At the r2SCAN+D3(BJ) level, ZrTaSTe3 in P3m1 shows a lattice parameter a of 3.733 angstrom, a cell length c of 13.23 angstrom, a volumetric mass density of 7.144 g/cc and a mean nearest-neighbor separation of 2.740 angstrom.
At the DFT (r2SCAN) level, AcRhTcO6 in P312, No. 149 shows a calculated Eg^dir of 0.43 eV and a calculated band gap with SOC of 0.30 eV.
As measured, Tc (P63/mmc) has a bulk modulus of 281 GPa (hcp, polycrystal, 298 K). At the DFT (r2SCAN) level, hcp technetium shows an incompressibility of 319 GPa.
According to DFT (PBEsol), PtSnSb in P2/m, No. 10 has a volume per atom of 23.3 Å³ per atom.
According to DFT (r2SCAN), a (101) slab of Ge2SiN4 in P2_1/m, No. 11 has a surface energy of 1.65 J/m^2.
According to DFT (r2SCAN), a (100) slab of sodium trithiophosphate in Cmc2_1, No. 36 (top layer Na, then S) has a surface energy of 0.26 J/m^2.
At the DFT (r2SCAN) level, NaCaTa2O6 in Cmmm shows a volume per atom of 12.1 Å³ per atom.
In the lab, unstrained MnCo2Ge (Fm-3m) shows an ordered moment of 3.61 μB (for Mn, spin moment, neutron scattering). According to hybrid DFT (HSE06), MnCo2Ge in Fm-3m, No. 225 (-3% (001) biaxial strain) has an electronic density of states near the Fermi level (within about 0.2 eV) of 0.369 states/eV per atom, an electron spin polarization in an energy window around EF of -9.48 %, a highest spin magnetic moment among all atomic sites of 3.590 μ_B, an E_strain of 15.93 meV atom⁻¹ and an average in-plane normal stress (+ tensile, − compressive) of -8.030 GPa.
According to r2SCAN with HSE06 band edges, Sn_{Zn} in Zn2Sn2AsP3 in C2, No. 5 (optimal growth conditions for forming the defect) has a formation energy in the +2 charge state with the Fermi level at the valence band maximum of -0.52 eV, a formation energy in the +1 charge state with the Fermi level at the valence band maximum of 0.69 eV, a formation energy in the 0 charge state with the Fermi level at the valence band maximum of 1.91 eV, a formation energy in the -1 charge state with the Fermi level at the valence band maximum of 3.72 eV and a formation energy in the -2 charge state with the Fermi level at the valence band maximum of 5.25 eV.
When unstrained SiO2 (Fd-3m) is measured, the volume is 15.04 Å³/atom (diffraction). According to Tersoff (force field), silica in Fd-3m, No. 227 (+4.5% uniaxial strain parallel to [111]) has a volume per atom of 18.5 Å³ per atom.
According to DFT (r2SCAN), La3RhAu in Cmcm has a volume per atom of 30.1 Å³ per atom.
At the DFT (PBEsol) level, BaAg2Cl8 in I422, No. 97 (remark: doubtful) shows an orientationally averaged effective hole mass (harmonic average) of 2.550 mₑ.
At the DFT (r2SCAN) level, Mg2Ni3P in P6_3/mmc, No. 194 shows an average Bader charge of Mg of 1.60 e, an average Bader charge of Ni of -0.75 e and an average Bader charge of P of -0.95 e.
According to DFT (LDA), VSb2 in I4/mcm (-3% biaxial strain in the (110) plane) (remark: without LO-TO splitting) has a highest optical phonon frequency at Γ of 280 cm^-1.
At the DFT (r2SCAN) level, VPt6Ag in P4/mmm shows an absolute local spin moment on V including SOC of 1.22 μ_B.
According to r2SCAN+rVV10 shifted to the HSE06 gap, RbK(NH2)2 in Pm, No. 6 has a threshold energy for direct absorption of 1 per micrometer of 3.57 eV, a calculated absorption onset energy minus bandgap of 0.08 eV, a threshold energy for direct absorption of 10 per micrometer of 5.72 eV, a direct absorption coefficient at 589 nm of 0.00 per μm and an ideal solar cell efficiency for a 0.5 μm thick absorber with direct absorption only of 0.9 %.
At the r2SCAN+rVV10 level, RbLiSnTe2 in C2/m, No. 12 shows a ΔEf of -0.85 eV atom⁻¹.
According to r2SCAN+rVV10, In7Sn2Bi3 in P2/m has a Sn 5p orbital occupancy per atom of 2.3, a tin 5p band centre (filled states only, Fermi level at zero) of -3.02 eV, a Bi 6s orbital occupancy per atom of 1.8, a bismuth 6s band centre (filled states only, Fermi level at zero) of -10.77 eV, a Bi 6p orbital occupancy per atom of 3.0 and a bismuth 6p band centre (filled states only, Fermi level at zero) of -2.92 eV.
According to r2SCAN+rVV10, beta-silver iodide has an electric field gradient Vzz at Ag of -0.055 ×10²¹ V/m², an asymmetry parameter of the electric field gradient at Ag of 0.00, an electric field gradient Vzz at I of 0.67 ×10²¹ V/m², an asymmetry parameter of the electric field gradient at I of 0.00, an I quadrupolar coupling magnitude of 11.2 MHz and a highest-frequency I NQR line of 3.37 MHz.
According to N12, sodium hydrogen selenide in P4/nmm, No. 129 has a median photon energy hν for optical transitions of 6.288 eV.
At the r2SCAN+U level, perovskite Mn2CrSbO6 shows a √⟨u_a²⟩ of Mn at 298 K of 0.079 angstrom, a root mean square displacement (RMSD) of Mn along the crystallographic b axis at 298 K of 0.076 angstrom, an rms displacement of Mn along c at 298 K of 0.086 angstrom, a √⟨u_a²⟩ of Cr at 298 K of 0.055 angstrom, a root mean square displacement (RMSD) of Cr along the crystallographic b axis at 298 K of 0.054 angstrom and an rms displacement of Cr along c at 298 K of 0.055 angstrom.
At the r2SCAN+rVV10 shifted to the HSE06 gap level, K2ReBrCl6 in P1, No. 1 shows a threshold energy for direct absorption of 10 per micrometer of 1.27 eV and an ideal solar cell efficiency for a 0.5 μm thick absorber with direct absorption only of 24.2 %.
At the DFT (r2SCAN) level, LiPuO2(AsO4) in P-1, No. 2 shows an absolute local spin moment on Pu including SOC of 1.51 μ_B and a net spin moment μS from a spin-orbit calculation of 1.86 μB per formula unit.
At the DFT (r2SCAN) level, UAl3C3 in P63/mmc shows an absolute local spin moment on U including SOC of 1.79 μ_B.
According to r2SCAN+rVV10, the BaGeO3(001)/Si(110) interface has a work of separation of 1.08 J/m^2, a shortest interatomic distance across the interface of 1.76 angstrom and a dipole-induced potential shift at the interface of -3.18 eV.
At the r2SCAN with spin–orbit coupling level, CoRh6Ga5 in Immm, No. 71 shows a net spin magnetization of 0.19 T.
When TmZn (Pm-3m) is measured, the shear modulus is 38.1 GPa (single crystal, 300 K, Hill average of measured single-crystal elastic constants), the Young's modulus is 97 GPa (single crystal, 300 K, Hill average of measured single-crystal elastic constants), the Poisson's ratio is 0.27 (single crystal, 300 K, Hill average of measured single-crystal elastic constants), the C11 is 103.03 GPa (300 K) and the C12 is 55.23 GPa (300 K). At the AM05 level, TmZn in Pm-3m, No. 221 shows a G_iso of 36.9 GPa, a polycrystalline Young's modulus E of 94.4 GPa, a ν (polycrystalline) of 0.278, a stiffness matrix element C11 of 100 GPa, a stiffness matrix element C12 of 56.4 GPa and a stiffness matrix element C13 of 56.4 GPa.
At the DFT (r2SCAN) level, Cd2SSe in Pmn21 shows a wavenumber of the lowest-lying optical phonon at the Brillouin zone centre (negative if imaginary) of 39.00 cm^-1, an average lattice thermal conductivity at 300 K of 8.134 W/(m·K) and an average lattice thermal conductivity of the isotopically pure crystal at 300 K of 8.347 W/(m·K).
According to hybrid DFT (HSE06), Zr3ZnN in Pm-3m, No. 221 (with the lattice vectors of Ti3ZnN) has a calculated band gap Eg of 0.00 eV.
At the r2SCAN+U level, neutral V_{O} in Ni5ZrO4(BO3)2 in Pnma, No. 62 shows a M_tot(with vacancy) − M_tot(pristine) of 0.00 μ_B.
According to DFT (r2SCAN), a (100) slab of TaRhP in Pnma, No. 62 (top layer Ta, then Rh) has a Δz of surface Ta (positive away from the slab center) of -0.49 angstrom.
According to HSE06+BSE, tetragonal yttrium niobate has a binding energy E_bind of the lowest momentum-direct exciton of 0.952 eV, an excitation energy of the lowest-lying bright excitonic state of 4.897 eV and a RI at 589 nm (incl. excitons) of 2.202.